First-principles data

Crystal & Space group & System & Method & Remark & Result & observed \\
\hline
(110) intermetallic Au$_4$Cu surface & #139 & thickness t = 8.1 Å & GGA-PBEsol & - & surface energy γ 1.30 J m⁻² & Cu0.2Au0.8 (alloy): mean surface energy = 1.14 J/m² (1123 K) \\
Cs2 H1 I1 S1 & #11 & - & r²SCAN+rVV10 & - & crystal density 4.13 g/cm^3; ΔE vs. competing phases 17 meV per atom; cohesive energy per atom 2.97 eV atom⁻¹ & - \\
BaPdAgIn & R3m & - & MACE-MPA-0 (machine-learned potential) & - & lowest optical phonon frequency at Γ (imaginary shown as negative) 47.04 cm-1 & - \\
CuC3N3H4Br & P-1 & - & r²SCAN+D4 & - & enthalpy of formation -0.07 eV atom⁻¹ & - \\
Li2InBS4 & Fmm2 & - & GGA-PBEsol & - & total energy with respect to the I$\bar{4}$-ordered phase 23.26 meV per atom & - \\
Mg6NiRh5 & Immm & - & r²SCAN & - & ρ × λ (worst axis) 11.0 ×10⁻¹⁶ Ω m² & - \\
NiSe2 & P-3m1 & -2.4% biaxial strain in the (0001) plane & vdW-DF-cx & - & lowest optical phonon frequency at Γ (imaginary shown as negative) 129.7 cm-1 & - \\
sodium uranium niobium oxide Na$_2$UNbO$_6$ & #99 & - & r²SCAN+U & - & energy above hull (E$_{hull}$) 58 meV per atom; crystal density 5.54 g/cm^3 & - \\
uranium rhenium boride UReB$_3$ & #194 & Sr on the U site (Sr$_{\mathrm{U}}$), substitution level 1/6 & r²SCAN & - & mean density of states in a window of roughly ±0.4 eV centred on E$_F$ 0.466 states/eV per atom & - \\
AgGaTeSe & I212121 & - & r²SCAN+rVV10 & - & crystal density 5.86 g/cm^3; ΔE vs. competing phases 15 meV per atom; cohesive energy per atom 3.25 eV atom⁻¹ & - \\
intermetallic MgFe$_2$Pt$_9$ & #123 & - & r²SCAN & - & Fe 3d contribution to N(E$_F$) in states per eV per Fe atom 0.36; Pt 5d contribution to N(E$_F$) in states per eV per Pt atom 0.75 & - \\
Cd1 Ge1 Se4 Zn1 & #82 & under biaxial strain of -4.5% in the (001) plane & HSE & - & average volume per atom 24.8 Å³ per atom & - \\
intermetallic V$_4$GaSn & #123 & - & r²SCAN & - & enthalpy of formation -0.19 eV atom⁻¹ & - \\
intermetallic RuRhAl$_2$ & #123 & - & RPA@r²SCAN & - & enthalpy of formation -0.91 eV atom⁻¹ & - \\
CaZn(CO3)2 & R-3 & Ca vacancy, in the growth that favours it most & r²SCAN with HSE06 band edges & - & formation energy in the +2 charge state with the Fermi level at the valence band maximum 2.61 eV; formation energy in the 0 charge state with the Fermi level at the valence band maximum 4.58 eV; formation energy in the -1 charge state with the Fermi level at the valence band maximum 4.61 eV; formation energy in the -2 charge state with the Fermi level at the valence band maximum 6.65 eV & - \\
calcium nickel silicide CaNi$_4$Si$_2$ & #140 & - & r²SCAN & - & intraband plasma frequency 3.54 eV; rms Fermi velocity ⟨v_F²⟩^(1/2) 3.75 ×10⁵ m/s; ρλ 15.7 ×10⁻¹⁶ Ω m²; ħω_p,min 3.12 eV; maximum Drude plasma frequency 4.26 eV; ρλ product along the best axis 10.9 ×10⁻¹⁶ Ω m² & - \\
arsenic dioxide & #62 & - & r²SCAN & - & r²SCAN energy gap without spin-orbit interaction 4.51 eV & - \\
Si–Se glass (42 at.% Si and 58 at.% Se) & - & - & r²SCAN+rVV10 & a learned potential made the glass & Born effective charge averaged over Se atoms -1.21 e; Born effective charge averaged over Si atoms 1.67 e & - \\
1T-niobium diselenide & #164 & - & vdW-DF-cx & - & lowest optical phonon frequency at Γ (imaginary shown as negative) 140.9 cm-1 & - \\
L12 FePt$_3$ & #221 & - & PET-OMat (a learned potential that was trained on PBE), at its own relaxed structure and not DFT's & - & enthalpy of formation -0.21 eV atom⁻¹ & formation enthalpy = -82.78 kJ/mol, or -0.2145 eV/atom (high-temperature direct synthesis calorimetry) \\
rubidium gold selenide RbAuSe & #63 & interstitial H atom (H$_{\mathrm{i}}$) & HSE & further charges may be stable & charge-state transition level (+/−) referenced to the VBM 1.27 eV; charge-state transition level (+/−) under the CBM 1.38 eV & - \\
thallium actinium neptunium oxide Tl$_2$AcNp$_3$O$_{12}$ & #166 & - & r²SCAN & - & N(E$_F$) with SOC 0.60 per eV per atom & - \\
cesium barium vanadium fluoride CsBaVF$_6$ & #74 & - & r²SCAN+U & has imaginary modes & min. phonon freq. (imag. as negative) -38 cm-1; maximum phonon wavenumber 590 cm-1; highest zone-center longitudinal optical phonon frequency 586 cm-1 & - \\
intermetallic Pd$_2$AuAl$_2$ & #36 & - & r²SCAN & - & lightness in the CIE L*a*b* color space 76; CIE 1976 a* coordinate 5; CIE 1976 b* coordinate 5; chroma C* 7 & - \\